Table 8. Electron affinity of some elements
Element	EA (eV)
ruthenium	1.05
rhodium	1.14
palladium	0.56
silver	1.30
cadmium	unbound
indium	0.38
tin	1.11
antimony	1.05
tellurium	1.97
iodine	3.06